Computed values

When ordered chalcopyrite zinc tin phosphide (-2% equibiaxial strain in (001)) is calculated with B3LYP, the calculated minimum direct energy gap is 1.964 eV and the 50th-percentile optical transition energy is 5.165 eV. Experiment gives unstrained ZnSnP2 (I-42d) a band gap of 1.68 eV.